Calculated properties

* thallium(I) orthovanadate (Tl3VO4) (P63): r²SCAN+rVV10 computed direct band gap 2.94 eV
* NbNi4 (I4/m): PBE current spin polarization (I_maj − I_min)/(I_maj + I_min) 0.0 %
* B32 LiGa: MACE-MPA-0 (machine-learned potential) (remark: without LO-TO splitting) highest optical phonon frequency at Γ 338 cm-1
* LiCaYIr3 (R3m): r2SCAN density 11.23 g cm⁻³, cohesive energy 5.41 eV atom⁻¹, DOS at E_F 0.851 per eV per atom
* Gd7Tl3C2 (Cmmm): r2SCAN shear modulus 44 GPa, modulus of elasticity 108 GPa
* lutetium orthoaluminate (LuAlO3) (R3c): r2SCAN formation energy per atom -3.56 eV atom⁻¹
* YSc3B2 (P6/mmm): PBEsol magnetic moment 0.00 μ_B/atom
* ordered Ba0.5Ca0.5TiO3 (Pmc21): r²SCAN+rVV10 magnetic moment 0.00 μ_B/atom
* niobium(IV) selenide (NbSe2) (P63/mmc), Nb_i^{×}, 36-atom cell, Nb-rich: LDA (remark: doubtful: it includes the strain energy of another functional's geometry) defect formation energy -0.95 eV
* Ti3ZnO (Pm-3m): r2SCAN density 5.47 g cm⁻³, cohesive energy 4.91 eV atom⁻¹, DOS at E_F 0.406 per eV per atom
* TiCoAs (Pnma): r²SCAN+rVV10 magnetic moment 0.00 μ_B/atom
* WMoO4 (Pnc2), on the lattice of WTiO4: PBEsol computed bandgap 0.00 eV
* hexagonal tungsten silicide (P6422), (0001) slab, 4.4 Å film: PET-OMat-S (machine-learned potential) surface energy γ 1.91 J/m2
* ordered ZnTe0.5Se0.5 (P-4m2): PBEsol G_H 25.18 GPa, Hill-averaged Young's modulus 65.63 GPa, highest Γ-point phonon frequency of the simulation cell 195.9 cm-1, formation energy referenced to the F-43m phases of ZnSe and ZnTe 22.82 meV/atom, VRH Poisson's ratio 0.303, polycrystalline longitudinal sound velocity 3.999 km s⁻¹
* Li2PbGeO4 (I-42m): r2SCAN maximum electromechanical coupling coefficient k_t² 4.8 %, highest longitudinal piezoelectric stress constant 1.47 C m⁻², maximum e31,f 3.31 C m⁻², maximum piezoelectric energy-harvesting FOM (e31,f)²/(ε_0ε_r) 29.6 GPa, hydrostatic piezoelectric strain constant 0.0 pC/N, maximum thickness-shear electromechanical coupling coefficient k² 52.0 %
* ordered Cd0.8Hg0.2Te (Cm): SCAN (remark: doubtful: it includes the strain energy of another functional's geometry) formation energy per atom -0.42 eV atom⁻¹
* KZnBi (P63/mmc): HSE06 density 5.09 g cm⁻³, formation energy with respect to competing phases -77 meV/atom
* fcc calcium metal: r2SCAN atomic volume 43.1 Å³/atom [experiment: volume 43.63 Å³/atom (299 K, diffraction)]
* TaCo2 (R-3m), under +1% of biaxial strain in the (111) plane: PBEsol D(E) averaged from about 0.4 eV below to about 0.4 eV above E_F 1.408 states/eV per atom, spin polarization near the Fermi level -11.80 %, max. atomic spin moment m_s 0.377 Bohr magnetons
* YCu3Al4O12 (Ia-3): r2SCAN (remark: the magnetic order is undecided) largest local moment 0.90 Bohr magnetons, saturation magnetization 0.33 T
* Co3S8 (R-3): r2SCAN computed bandgap 0.00 eV
* BeH(BH4) (Cc): PBE magnetic moment 0.00 μ_B/atom
* barium metagermanate (BaGeO3) (P-1): r²SCAN+rVV10 formation energy per atom -2.49 eV atom⁻¹
* USc2RhC4 (Immm): r2SCAN largest local moment 1.28 Bohr magnetons, saturation magnetization 0.00 T, magnitude of the spin polarisation of the Fermi-level density of states 0.0 %, ferromagnetic stabilization energy relative to the lowest competing magnetic order -2 meV per magnetic atom
* NaRuO2 (C2/m): r²SCAN+rVV10 atomic volume 10.6 Å³/atom [experiment: NaRuO2 (R-3m): volume 10.84 Å³/atom (diffraction)]
* WReTe4 (P-6m2), at 1.5 GPa: r²SCAN+rVV10 volume change -3.884 %
* hcp yttrium, +1.5% biaxial strain in the (0001) plane: MEAM (force field) lowest zone-center optical phonon frequency (negative if imaginary) 99.28 cm-1
* disodium hexafluorozirconate (Na2ZrF6) (Fddd): r2SCAN magnetic moment 0.00 μ_B/atom
* 2H-carborundum, -1.5% uniaxial strain along [11-20]: GLLB-SC electron effective mass 0.37 m_0 [experiment: unstrained SiC (phase not stated): electron mass 0.6 m_e]
* ThGe2O6 (R32): r2SCAN density 7.66 g cm⁻³, formation energy with respect to competing phases 259 meV/atom, cohesive energy 5.77 eV atom⁻¹
* KClO3 (R3m): PBE magnetic moment 0.00 μ_B/atom
* LiTbMgCd4 (I-4m2): r2SCAN (remark: 4f moments left out) magnetic moment 0.00 μ_B/atom